First-principles data

Compound	Space group	Case	Theory	Remark	Result	experimental value
trigonal Bi₂SrO₆	P3̄1m	fixed SrSb₂O₆ cell	DFT-PBE	without LO-TO splitting	maximum zone-center phonon frequency (no LO-TO splitting) 580 cm⁻¹	-
YbCdGe	P-62m	-	PBEsol, at 300 K with vibrations	-	PBEsol volume at 300 K including vibrational effects 21.84 A^3/atom	-
rutile GeO₂	P4₂/mnm	-1.2% biaxial strain parallel to (001)	DFT-PBEsol	-	relative change in the (001) interplanar spacing 0.792 %	-
tetragonal RhPd	P4/mmm	-	DFT-PBEsol	-	ρ_calc 12.36 g/cc; mean NN distance 2.705 Å; mean interatomic distance between palladium and its 12 nearest neighbouring atoms 2.709 Å; mean interatomic distance between rhodium and its 12 nearest neighbouring atoms 2.709 Å	-
Co2Pd2Pt	I4/mmm	-	DFT-r2SCAN	-	maximum on-site magnetic moment 2.23 μ_B; saturation magnetisation μ_0M_s 0.89 T; Fermi-level spin polarization magnitude 58 %; E(lowest non-FM order) − E(FM) 30 meV per magnetic atom	-
face-centered cubic Li	-	-	LDA (VWN)	-	density of states within about 0.2 eV of the Fermi energy 0.505 states/eV per atom; mean carrier speed at the Fermi energy 7.819 10⁵ m/s	-
rhombohedral ordered Ta₀.₄Nb₀.₆	R3̄m	-	DFT-r2SCAN	-	density of states within about 0.2 eV of the Fermi energy 1.246 states/eV per atom; arithmetic mean of the Voigt and Reuss shear moduli 51.33 GPa; Young's modulus (Voigt–Reuss–Hill average) 141.1 GPa; stiffness matrix element C11 249.4 GPa; stiffness matrix element C12 153.8 GPa; stiffness matrix element C13 153.9 GPa	-
SrMn2H6	I41md	transition: Curie	PBE force theorem	-	θ_CW (magnetic force theorem) 1307 K; width of the magnon spectrum from force-theorem calculations 419 meV; spin-wave stiffness constant (magnetic force theorem) 246 meV Å²	-
orthorhombic Ba₂NaO	Cmme	-	DFT-r2SCAN	-	formation energy per atom -1.4 eV atom⁻¹	-
rhombohedral Eu₂NBr	R3̄m	-	DFT-r2SCAN	-	mean atomic volume 22 A^3/atom	-
rock-salt HfC	Fm-3m	-	DFT-PBEsol	-	VRH Poisson's ratio 0.196; aggregate compressional wave velocity V_P 6.306 km/s; polycrystalline transverse sound velocity 3.878 km/s; θ_D from the mean sound velocity 553.3 K	Poisson's ratio = 0.17 (298 K), Debye temperature = 553 K (from elastic constants, per gram-atom of alloy)
orthorhombic AlCsCl₄	Pnma	-	r2SCAN+rVV10	-	mean atomic volume 31 A^3/atom	volume = 32.35 Å³/atom (diffraction)